First-principles data

Calculations on amorphous As31Se58Te11 with r2SCAN+rVV10 (remark: a learned potential made the glass; this method failed its lab check; its conductivities tend to be low) yield a harmonic (Allen-Feldman) thermal conductivity at 100 K of 0.131 W m-1 K-1, a harmonic (Allen-Feldman) thermal conductivity at 150 K of 0.139 W m-1 K-1, a harmonic (Allen-Feldman) thermal conductivity at 200 K of 0.142 W m-1 K-1, a harmonic (Allen-Feldman) thermal conductivity at 250 K of 0.143 W m-1 K-1, a harmonic (Allen-Feldman) thermal conductivity at 400 K of 0.145 W m-1 K-1 and a harmonic (Allen-Feldman) thermal conductivity at 500 K of 0.146 W m-1 K-1.
Calculations on nickel lithium manganese oxide (NiLi₂Mn₂O₆) in R3, rhombohedral with PET-OMat-S+D3(BJ) (machine-learned potential) yield a G_VRH of 37.77 GPa, a Hill Young's modulus E_H of 101.0 GPa and a Poisson's ratio from the Hill-averaged bulk and shear moduli of 0.336.
Calculations on the Y-Hf-Ir compound Y₅HfIr₆ in Cmmm, orthorhombic with Eliashberg theory (on r2SCAN's linear response, with PBEsol's spin-orbit correction) yield a Sommerfeld coefficient γ (r2SCAN, SOC-corrected where applicable) of 11.06 mJ/(mol K²), an anisotropic Migdal–Eliashberg critical temperature T_c (r²SCAN, SOC-corrected where applicable) of 0.0 K, an electron-phonon mass enhancement parameter λ at the r2SCAN level, after any spin-orbit coupling correction of 0.12, a r2SCAN-based isotropic Migdal–Eliashberg critical temperature corrected for spin-orbit interaction where applicable of 0.0 K, a λ_ep⟨(ħω)²⟩ of 22.2 meV² and a logarithmic moment ω_log of the Eliashberg spectral function at the r2SCAN level, after any spin-orbit correction of 9.5 meV.
With DFT-r2SCAN, we obtain for hafnium titanium tin carbide (HfTi₃Sn₂C₂) in P3m1, trigonal a main component V_zz of the EFG tensor at Hf of 12.5 ×10²¹ V/m², a (V_xx − V_yy)/V_zz at the Hf site of 0.00, a Hf quadrupolar coupling constant C_Q (absolute value) of 1016 MHz and a highest NQR transition frequency for Hf of 218 MHz.
Calculations on the Tm-Ni-Al compound TmNiAl in P6̄2m, hexagonal with DFT-r2SCAN yield a real part of the dielectric function at 633 nm of 4.1 and an imaginary part of the dielectric function at 633 nm of 18.
With r2SCAN+U, we obtain for niobium vanadium oxide (NbVO₄) in C222₁, orthorhombic a N_V (300 K) of 2.7e+19 cm^-3, a spacing between the uppermost valence band and the next one of like spin of 0.00 eV and a magnitude of the VBM offset between spin channels of 2.45 eV.
With r2SCAN+rVV10 shifted to the HSE06 gap, we obtain for Sn₂Se₃ (tin sesquiselenide) in Pnma, orthorhombic a calculated absorption onset energy minus bandgap of 0.23 eV, a direct absorption onset at α = 10 μm⁻¹ of 1.87 eV, an absorption coefficient at 589 nm from direct transitions of 17 per μm and an ideal solar cell efficiency for a 0.5 μm thick absorber with direct absorption only of 17.4 %.
With LAK, we obtain for the Rh-Ga compound RhGa₃ in P4₂/mnm, tetragonal a heat of formation of -0.41 eV/atom. In experiments on it, the formation enthalpy is -179.6 kJ/mol (powder, high-temperature direct synthesis calorimetry).
With HSE06 with spin–orbit coupling, we obtain for InSiP3 in Pnma a relaxation-time-normalized electrical conductivity of the undoped crystal parallel to the a axis at 300 K of 0.00016 ×10¹⁸ per Ω m s, a relaxation-time-normalized electrical conductivity of the undoped crystal parallel to the a axis at 600 K of 0.059 ×10¹⁸ per Ω m s, a relaxation-time-normalized electrical conductivity of the undoped crystal parallel to the a axis at 900 K of 0.54 ×10¹⁸ per Ω m s, a σ_bb/τ at zero doping and T = 300 K of 7.8e-05 ×10¹⁸ per Ω m s, a σ_bb/τ at zero doping and T = 600 K of 0.029 ×10¹⁸ per Ω m s and a σ_bb/τ at zero doping and T = 900 K of 0.28 ×10¹⁸ per Ω m s.
With r2SCAN+rVV10, we obtain for K2TlTeS in P21/m a V/N of 33.1 Å3/atom.
With r2SCAN+rVV10, we obtain for francium silver thorium telluride (FrAgThTe₃) in Cmcm, orthorhombic a main component V_zz of the EFG tensor at Fr of 9.43 ×10²¹ V/m², a (V_xx − V_yy)/V_zz at the Fr site of 0.32, a main component V_zz of the EFG tensor at Ag of -1.32 ×10²¹ V/m², a (V_xx − V_yy)/V_zz at the Ag site of 0.52, a main component V_zz of the EFG tensor at Th of 8.19 ×10²¹ V/m² and a (V_xx − V_yy)/V_zz at the Th site of 0.17.
With DFT-r2SCAN, we obtain for the Zr-Co-Rh-Sn compound ZrCoRhSn in F4̄3m, cubic a net magnetization of 0.50 μB/atom.
With r2SCAN with HSE06 band edges, we obtain for CaMg₃SiN₄ in I4₁/a, tetragonal a p-type doping limit above the VBM of 0.98 eV and an n-type doping limit (E_CBM − E_F) of 0.14 eV.
Calculations on La2EuB10O19 in C2 with DFT-r2SCAN yield a ΔE_hull of 0.0 meV/atom, a cohesive energy per atom of 6.85 eV/atom and a ρ of 4.14 g/cm^3.
Calculations on tungsten molybdenum vanadium telluride (W₂MoVTe₈) in P3m1, trigonal with r2SCAN+rVV10 yield a length of lattice vector a of 3.560 Å, a unit-cell parameter c of 28.33 Å, a ρ of 8.198 g/cm^3 and a nearest-neighbor distance averaged over all atoms of 2.721 Å.
Calculations on the (110) face of Fe-Co compound Fe₄Co₅ in I4/mmm, tetragonal with DFT-r2SCAN yield a γ_surf of 2.47 J/m².
With HSE12s, we obtain for the Ti-V-Au compound Ti₂VAu in Ama2, orthorhombic a density of states within about 0.4 eV of the Fermi energy of 0.591 states/eV per atom.
With DFT-r2SCAN, we obtain for the Y-Th compound YTh₂ in P6̄m2, hexagonal a G-modulus of 33 GPa and a Young's modulus E of 81 GPa.
Calculations on the W-Mo compound W₂Mo in Cmcm, orthorhombic with DFT-r2SCAN yield a density of states within about 0.2 eV of the Fermi energy of 0.453 states/eV per atom.
With r2SCAN+U, we obtain for manganese iron tungsten oxide (Mn₆Fe₂W₃O₁₈) in P1, triclinic a V/N of 11.5 Å3/atom.
Calculations on WAgNi4 in F-43m with DFT-PBEsol yield a V/N of 12.0 Å3/atom.
With r2SCAN+rVV10, we obtain for Ba₃Zn₂Sb₂As₂ in C2/m, monoclinic a heat of formation of -0.97 eV/atom.
Calculations on In₄GeS₃ in I4/mmm, tetragonal with r2SCAN, from the Fermi surface yield an average unscreened plasma frequency of 4.91 eV.
With DFT-r2SCAN, we obtain for tungsten iron boride (W₂FeB₂) in P4/mbm, tetragonal a largest local spin moment inside an integration sphere of 2.39 μB and an energy change from the most favourable altermagnetic order to the most favourable competing order of -20 meV per magnetic atom.
With DFT-HSE06, we obtain for the Hf-Pd-Ni compound HfPd₂Ni in I4/mmm, tetragonal a heat of formation of -0.74 eV/atom.
Calculations on Cd2SnGeP4 in I-4 with r2SCAN with spin–orbit coupling (remark: The undoped crystal's own electrons and holes change the coefficient by 10 μV/K or more up to 10¹⁸ per cm³ at 900 K, and the second set's often at heavier doping and lower temperature too. Those values hang on the gap, and on giving electrons and holes the same relaxation time. r2SCAN usually makes a gap too narrow. HSE06 gives these bands a gap of 1.44 eV) yield an intrinsic a-axis thermopower at 600 K of -555 μV K⁻¹, an intrinsic a-axis thermopower at 900 K of -349 μV K⁻¹, a S_c (undoped, 600 K) of -530 μV K⁻¹ and a S_c (undoped, 900 K) of -334 μV K⁻¹.
Calculations on 3R-molybdenum sulfide selenide with DFT-r2SCAN yield a fixed-lattice el-ph contribution to dE_g/dT at 300 K of -0.19 meV/K, a constant-volume zero-point band-gap renormalisation of -36 meV and a fixed-lattice el-ph ΔE_g(300 K) including ZPR of -72 meV.
With DFT-r2SCAN, we obtain for BaMg11Au in C2/m a real part of the dielectric function at 633 nm of -22 and an imaginary part of the dielectric function at 633 nm of 16.
With DFT-r2SCAN, we obtain for UPd2Ge2 in I4/mmm an unscreened Drude ħω_p of 3.41 eV, a minimum unscreened ħω_p over polarizations of 2.88 eV, a lowest plasmon energy of 15.33 eV, a solar absorptance α_s (opaque) of 44 %, a luminous transmittance of a 10 nm thick film of 33 % and a spectral width of the hyperbolic regime of 0.00 eV.
Calculations on SrPdPt2O6 in Cmmm (at 600 K) with DFT-r2SCAN yield a wavenumber below which modes carry 50% of the heat in a polycrystal with 100 nm grains of 106 1/cm and a wavenumber below which modes carry 90% of the heat in a polycrystal with 100 nm grains of 375 1/cm.
Calculations on Be on B's site in Li2B6O9F2 in Cc (site 4a at 0.04 0.37 0.6) with r2SCAN with HSE06 band edges (remark: further charges may be stable) yield a N_unpaired (q = 0) of 1 and a N_unpaired (q = -1) of 0.00.
With r2SCAN with HSE06 band edges, we obtain for crystalline HfZr on amorphous HfO2 with 2 O/nm² between them (remark: a learned potential made the glass; doubtful) a p-type Schottky barrier height of 4.355 eV.